crystal; space group; system; method; MLIP-based SCPH volume V at T = 300 K [A^3/atom]; S_vib (300 K, SCPH, MLIP) [J/(mol K)]; experiment
NiAs-type AlP; P63/mmc; temperature: 300; PET-OMAD, anharmonic (SCPH), at 300 K, on a structure that the potential relaxed and DFT didn't; 16.13; 48.2; AlP (zincblende, F-43m): standard entropy 47.3 J/(mol K) (298.15 K)
ordered Cd0.8Zn0.2O; Cmc21, orthorhombic; temperature: 300; PET-OMAD, anharmonic (SCPH), at 300 K, on a structure that the potential relaxed and DFT didn't; 15.20; 57.4; -
ZrTi2; C2/m, monoclinic; temperature: 300; PET-MAD, anharmonic (SCPH), at 300 K, on a structure that the potential relaxed and DFT didn't; 19.64; 106.8; -
iron(II) oxide (FeO); Fm-3m, cubic; temperature: 300; PET-OMat, anharmonic (SCPH), at 300 K, on a structure that the potential relaxed and DFT didn't; 10.81; 48.8; volume 10.12 Å³/atom (298 K, diffraction), standard entropy 58.79 J/(mol K) (298 K)
Li2AgAl2; R-3m; temperature: 300; PET-OMAD, anharmonic (SCPH), at 300 K, on a structure that the potential relaxed and DFT didn't; 15.42; 129.5; -
Zr3Ag4Zn2; Cccm, orthorhombic; temperature: 300; PET-OMAD, anharmonic (SCPH), at 300 K, on a structure that the potential relaxed and DFT didn't; 17.69; 340.2; -
auric sulfide (Au2S3); Fdd2, orthorhombic; temperature: 300; PET-MAD, anharmonic (SCPH), at 300 K, on a structure that the potential relaxed and DFT didn't; 27.56; 199.0; -
TiTa4B10; P6/mmm, hexagonal; temperature: 300; PET-MAD, anharmonic (SCPH), at 300 K, on a structure that the potential relaxed and DFT didn't; 9.10; 214; -
zinc silicate (Zn2SiO4); R-3, rhombohedral; temperature: 300; PET-OMAD, anharmonic (SCPH), at 300 K, on a structure that the potential relaxed and DFT didn't; 12.54; 132.3; volume 12.52 Å³/atom (diffraction), standard entropy 131.4 J/(mol K) (willemite, 298.15 K, calorimetry)
NaLa12Sn2VO24; R3, rhombohedral; temperature: 300; PET-MAD, anharmonic (SCPH), at 300 K, on a structure that the potential relaxed and DFT didn't; 17.14; 1024; -
Sr3AlO4F; I4/mcm, tetragonal; temperature: 300; PET-OMAD, anharmonic (SCPH), at 300 K, on a structure that the potential relaxed and DFT didn't; 14.19; 219.6; -
BiSn4PTe4; I4, tetragonal; temperature: 300; PET-OMat, anharmonic (SCPH), at 300 K, on a structure that the potential relaxed and DFT didn't; 32.19; 503; -
Ti3GeN2; P63/mmc; temperature: 300; PET-MAD, anharmonic (SCPH), at 300 K, on a structure that the potential relaxed and DFT didn't; 11.77; 117.6; -
MnFeO2; I-42d, tetragonal; temperature: 300; PET-OMat, anharmonic (SCPH), at 300 K, on a structure that the potential relaxed and DFT didn't; 13.89; 105.2; -